Calculated properties

Task: estimate the hybrid DFT (HSE06) result for Al1 Fe1 O6 Sr2 [#123].
Answer: theoretical VBM–CBM gap 0.00 eV

Q: What does r²SCAN+rVV10 with HSE06 band edges give for InOCl on InSe?
A: The CBO (InOCl relative to InSe) is -0.376 eV.

Task: estimate the r²SCAN+rVV10 result for P4/nmm LaOBr(001) on Im$\bar{3}$ IrP$_3$(100).
Answer: work of interfacial separation 0.265 J m⁻², shortest distance across the interface 3.34 Å and interface dipole potential step ΔV -0.0718 eV

Q: What does r²SCAN shifted to the HSE06 gap give for As4 Ca2 Ce1 Zr1 [#10]?
A: The zero-frequency electronic refractive index is 4.34, the electronic contribution to the dielectric constant is 18.8, the 589 nm refractive index is 3.09, the birefringence in the long-wavelength limit is 0.672, the birefringence at 589 nm is 0.197 and the direct absorption onset at α = 1 μm⁻¹ is 0.57 eV.

Q: What does DFT (r2SCAN) give for Ge2 Mg1 Tm2 [#127]?
A: The E$_f$ is -0.85 eV atom⁻¹.

Task: estimate the DFT (LDA) result for NiAs-type AlAs [#194] (+2.4% biaxial strain in the (0001) plane).
Answer: lowest zone-center optical phonon frequency (negative if imaginary) 159.1 1/cm

Task: estimate the r²SCAN+rVV10 with HSE06 band edges result for P4/nmm PrSF(001) on I4/mmm Ca2ZnN2(001) (remark: 4f levels left out).
Answer: VBO (PrSF relative to Ca$_2$ZnN$_2$) -2.26 eV and CBO (PrSF relative to Ca$_2$ZnN$_2$) -1.78 eV

Task: estimate the r²SCAN+rVV10 result for amorphous indium silicon zinc oxide (Si/(In+Si+Zn) = 0.3, Zn/(In+Si+Zn) = 0.2) (remark: a learned potential made the glass).
Answer: ρ 5.26 g cm⁻³

Task: estimate the DFT (r2SCAN) result for Au4 Ba2 Ga1 Sn3 [#115].
Answer: g(E$_F$) 0.44 per eV per atom

Q: What does DFT (r2SCAN) give for LaYAu2Ga2 [P-3m1]?
A: The plasma frequency is 3.72 eV, the root mean square (RMS) electron velocity on the Fermi surface is 5.19 ×10⁵ m/s, the ρ$_0$ × λ is 20.5 ×10⁻¹⁶ Ω m², the lowest plasma frequency ω$_p$ is 3.51 eV, the ω$_p$,max is 3.82 eV and the ρλ product along the best axis is 19.2 ×10⁻¹⁶ Ω m².

Q: What does DFT (r2SCAN) give for ordered RbIn$_{0.5}$Ga$_{0.5}$S$_2$ [#10]?
A: The lowest zone-center optical phonon frequency (negative if imaginary) is 58.50 1/cm, the average electronic part of the relative permittivity is 5.288 and the mean long-wavelength refractive index is 2.300.

Q: What does hybrid DFT (HSE06) give for an O$_\text{i}$-Ga$_\text{Al}$ pair in sapphire (Al$_2$O$_3$) (remark: the host may rearrange around Ga_Al–O_i(+2))?
A: The (+2/+1) CTL above the VBM is 0.16 eV and the (+2/+1) CTL below the CBM is 7.94 eV.

Q: What does DFT-PBEsol give for Cu1 Ga1 Y2 [#225]?
A: The lowest zone-center optical phonon frequency (negative if imaginary) is 71.74 1/cm.

Q: What does DFT-PBEsol give for Hf1 S1 Se1 [#62]?
A: The V/N is 20.6 Å^3/atom.

Task: estimate the a hybrid's calculation of manganese's light (HSE06 ΔSCF on r²SCAN+U's structure, scaled to measurement) result for Al2 Cd3 F12 [#230].
Answer: photon energy of Mn(II) emission 2.44 eV

Q: What does r²SCAN+rVV10 give for Ca1 Hg1 Sn1 [#62]?
A: The V/N is 26.1 Å^3/atom.

Task: estimate the r²SCAN+U result for Fe1 O6 V2 [#102].
Answer: net magnetic moment μ 0.00 Bohr magnetons per atom

Q: What does r²SCAN+rVV10 give for the LaScO$_3$(100) (orthorhombic perovskite structure)/W(110) interface?
A: The interfacial separation is 1.61 Å.

Q: What does SevenNet-0 (machine-learned potential) give for Cs5KP2 [P-6m2]?
A: The elastic tensor component C$_{44}$ is 6.04 GPa, the Hill-averaged Poisson ratio is 0.375, the longitudinal wave speed c$_L$ in a polycrystal is 2.235 km s⁻¹, the v$_t$ (polycrystal) is 0.999 km s⁻¹ and the Debye temperature (elastic) is 94.32 K.

Q: What does hybrid DFT (HSE06) give for the (0001) surface of Rh2In3 [P-3m1] (16.4 Å film)?
A: The work function is 4.24 eV.

Q: What does PBEsol+D3(BJ) give for C1 Te2 [#136] (at 2 GPa)?
A: The V/N is 25.4 Å^3/atom.

Task: estimate the DFT (r2SCAN) result for Sn5 Sr3 [#63].
Answer: plasma frequency 2.73 eV, root mean square (RMS) electron velocity on the Fermi surface 4.69 ×10⁵ m/s, ρ$_0$ × λ 32.9 ×10⁻¹⁶ Ω m², lowest plasma frequency ω$_p$ 2.29 eV, ω$_p$,max 2.97 eV and ρλ product along the best axis 28.5 ×10⁻¹⁶ Ω m²

Task: estimate the HSE06 + spin-orbit coupling result for Ga2 Hg1 Se2 [#166].
Answer: ratio of a-axis electrical conductivity to relaxation time at 900 K without doping 0.00019 ×10¹⁸ per Ω m s and ratio of c-axis electrical conductivity to relaxation time at 900 K without doping 0.00041 ×10¹⁸ per Ω m s

Task: estimate the DFT (r2SCAN) result for Bi5CuS8 [C2] (remark: signs depend on the cell's orientation).
Answer: piezoelectric stress coefficient e$_{34}$ 0.08 C m⁻² and piezoelectric stress coefficient e$_{36}$ -0.26 C m⁻²

Q: What does r²SCAN+rVV10 give for I$\bar{4}$2d CdSnAs$_2$(100) on a F$\bar{4}$3m GaSb(100) substrate, coincidence cell 2 (remark: not checked against measurements)?
A: The VBO (CdSnAs$_2$ relative to GaSb) is -0.49 eV and the CBO (CdSnAs$_2$ relative to GaSb) is -0.78 eV.

Q: What does DFT (r2SCAN) give for Y2ScZn [Imm2]?
A: The E$_f$ is -0.17 eV atom⁻¹.

Task: estimate the r²SCAN+SOC result for the (110) surface of CsRbBr2F2 [I4mm] (11.8 Å film).
Answer: surface electron affinity (EA) 3.04 eV

Task: estimate the DFT (r2SCAN) result for As substituting for Si in Co2ZrSi2 [I4/mmm] (1 in 10).
Answer: energy of substitution 0.54 eV

Q: What does hybrid DFT (HSE06) give for Cu2 V3 [#139] (remark: without LO-TO splitting)?
A: The ω$_{max}$(Γ) is 321 1/cm.

Q: What does DFT (r2SCAN) give for Ga3 Ni1 Sr3 [#12]?
A: The E$_f$ is -0.40 eV atom⁻¹.

Task: estimate the r²SCAN+rVV10 result for the (105) face of chalcopyrite TlAgTe$_2$ (remark: perhaps lowered by a distortion).
Answer: surface energy σ 0.39 J m⁻²

Q: What does r²SCAN+U give for Ba3 Cr1 O9 Zr2 [#12]?
A: The bandgap pressure coefficient α$_P$ is -0.1 meV/GPa, the theoretical volumetric deformation potential of the energy gap is 0.02 eV, the theoretical a$_V$ (lowest direct gap) is 0.02 eV, the d ln M/d ln V is 0.61 and the modulus of hydrostatic compression is 165 GPa.